Calculated properties

r2SCAN+rVV10 run on Cs4BiSbCl12 [P4/mmm, tetragonal] finished: cell volume per atom = 31.0 Å³ per atom
r2SCAN+rVV10 run on AlOBr [Iba2, orthorhombic] finished: highest Γ-point phonon frequency without LO–TO splitting = 758 cm⁻¹, dominant Raman peak position (120–400 cm⁻¹ window) = 168 cm⁻¹, dS/dΩ of the strongest Raman line within 120–400 cm⁻¹ = 146.0 10⁻⁹ per cm and steradian, total Raman dS/dΩ (non-LO modes, 120–400 cm⁻¹) = 171.5 10⁻⁹ per cm and steradian, Raman area ratio A_peak/A_total (strongest peak within 120–400 cm⁻¹ over full spectrum) = 55 %
DFT-PBE run on LaScAs [I4/mmm, tetragonal] finished: enthalpy of formation = -1.03 eV per atom
r2SCAN+rVV10 with independent particles and HSE06's gap run on KCu3Te2 [C2/m, monoclinic] finished: high-frequency dielectric constant ε∞ in the independent-particle approximation = 8.84, difference in optical absorption threshold between polarizations = 0.26 eV, maximum theoretical power conversion efficiency (PCE) of a solar absorber layer 30 nm thick = 8.7 %, linear absorption coefficient at a wavelength of 589 nm = 9.13 per μm
DFT-PBE run on BaBe2As2 [I4/mmm, tetragonal], spin polarisation off finished: density = 5.10 g/cm3, E_coh per atom = 3.68 eV per atom
DFT-r2SCAN run on NiPtAl3 [P21/m] finished: net magnetization = 0.00 μ_B/atom
DFT-HSE06 run on MnCO3 [R3, rhombohedral] finished: cell volume per atom = 10.5 Å³ per atom; vs experimental value: MnCO3 (R-3c): volume 10.29 Å³/atom (295 K, diffraction)
r2SCAN, for the best-conducting or the mean polarisation run on PtTlPb [F-43m] (remark: above a zero of ε1 at 0.83 eV that is too damped to count) finished: lowest plasmon energy ħω_p (highest-conductivity or averaged polarization) = 11.48 eV
r2SCAN+rVV10 run on Rb2NaTlI6 [Fm-3m] finished: computed bandgap = 0.17 eV
r2SCAN+rVV10 run on K3Pd3H7 [Pmmm] finished: transport spin polarisation Pt (negative for minority spin) = 0.0 %, root-mean-square Fermi speed ⟨v_F²⟩^(1/2) = 10.18 10⁵ m/s, smallest unscreened plasma frequency for any polarisation direction = 0.17 eV, ρλ product = 25.9 10⁻¹⁶ Ω m², (ρλ)_min (best transport axis) = 14.8 10⁻¹⁶ Ω m², largest plasma energy ħω_p along any direction = 5.89 eV
DFT-PBEsol run on ordered Sc0.5In0.5N [P-4m2, tetragonal], -1.2% axial strain in the [001] direction finished: frequency of the lowest Γ-point optical mode (negative values denote imaginary frequencies) = 162.2 cm⁻¹, κl,avg (300 K) = 53.47 W/(m·K), phonon thermal conductivity κph in the plane normal to c at 300 K = 61.91 W/(m·K), lattice thermal conductivity κL along c at 300 K = 36.57 W/(m·K), orientation-averaged phonon thermal conductivity at 300 K for isotopically pure material = 53.75 W/(m·K)
DFT-PBEsol run on YMg [R-3m, rhombohedral] finished: elastic constant C33 = 96.75 GPa, elastic constant C44 = 17.95 GPa, highest Gamma-point phonon wavenumber of the calculated cell = 229.4 cm⁻¹, Hill-averaged Poisson ratio = 0.287, aggregate compressional wave velocity VP = 4.505 km/s, transverse sound velocity vt of the polycrystalline aggregate = 2.463 km/s
a hybrid's calculation of manganese's light (HSE06 ΔSCF on r2SCAN+U's structure, scaled to measurement) run on akermanite Ca2MgSi2O7 finished: photon energy of Mn(II) emission = 2.37 eV
DFT-PBEsol run on alpha-GeTe [R3m, rhombohedral], under an applied pressure of 4.5 GPa (remark: doubtful) finished: CTE ∥ c at 300 K = 5.295 ppm/°C; vs experimental value: GeTe (R3m) at ambient pressure: linear thermal expansion coefficient 23 10⁻⁶/K (298 K)
PBE+D3(BJ) run on Sn2Pt2S7Se [P3m1, trigonal], -1.5% equibiaxial strain in (0001) finished: unit cell dimension a = 3.580 angstrom, unit cell dimension c = 21.84 angstrom, density = 6.378 g/cm3, average nearest-neighbor distance = 2.485 angstrom, minimum first-shell distance around Sn = 2.558 angstrom, longest Sn–neighbour distance in the first coordination sphere = 2.660 angstrom
r2SCAN+U run on Cs2CrI3Br [Pmn21] finished: cell volume per atom = 51.1 Å³ per atom